DFT results

formula; symmetry; system; measured; theory; result
LiTlHg2I6; R-3; -; -; r2SCAN+rVV10; "field gradient Vzz (Li) 0.00 ×10²¹ V/m²; field gradient Vzz (Tl) 0.32 ×10²¹ V/m²; field gradient's asymmetry (Tl) 0.00; field gradient Vzz (I) 54.4 ×10²¹ V/m²; field gradient's asymmetry (I) 0.35; quadrupole coupling size (I) 906 MHz"
Sr2In3Ga4Al; P-4m2; -; -; r2SCAN meta-GGA; "nearest neighbours (In–Ga) 2.66 Å; nearest neighbours (Ga–Al) 2.74 Å; nearest neighbours (Sr–In) 3.52 Å"
orthorhombic LuFeO3; Pnma; -; volume 10.94 Å³/atom (diffraction); LAK; volume 11.2 Å³/atom
BaTi2O5; Pnma; -; -; r2SCAN meta-GGA; "electron Frohlich coupling 3.93; electron polaron binding 286 meV; electron polaron mass 6.0 m_e; mean longitudinal polar phonon 71 meV"
HgZn3Se4; Pmn21; -; -; r2SCAN+rVV10; "electrons per atom (filled shells, Hg 5d) 10; band centre from the valence band top (filled shells, Hg 5d) -6.52 eV; electrons per atom (filled shells, Zn 3d) 10; band centre from the valence band top (filled shells, Zn 3d) -6.55 eV; electrons per atom (filled shells, Se 4p) 5.1; band centre from the valence band top (filled shells, Se 4p) -2.58 eV"
Ni7Pd9; I4/mmm; -; -; HSE06 hybrid DFT; calculated band gap 0.00 eV
MgHg2S3; Imm2; temperature: 300 K; -; r2SCAN+rVV10; "lattice thermal conductivity 0.93 W/(m K); isotopically pure lattice thermal conductivity 0.94 W/(m K); lattice thermal conductivity in 100 nm grains 0.80 W/(m K); lattice thermal diffusivity 0.60 mm²/s; isochoric heat capacity 1.55 MJ/(m³ K); heat capacity weighted anharmonic linewidth percent of frequency 6.8"
CsNi2Se3; P-3m1; -; -; r2SCAN + spin-orbit coupling; "valence spin splitting 0.00 meV; valence spin splitting coefficient α 0.00 eV Å; conduction spin splitting 0.00 meV; conduction spin splitting coefficient α 0.00 eV Å"
C5H12N2O; C2/c; -; -; HSE06 hybrid DFT; calculated band gap 6.06 eV
InGaAl3As5 (010); Cm; t_film = 6.1 Å; -; GGA-PBEsol; surface electron affinity 4.96 eV
Ru2AlSn; P4/mmm; -; -; GGA-PBEsol; volume 14.7 Å³/atom
Ta2Li; P21/m; at 5 GPa; -; r2SCAN meta-GGA; lowest optical phonon at the zone centre (negative if imaginary) 47.44 cm⁻¹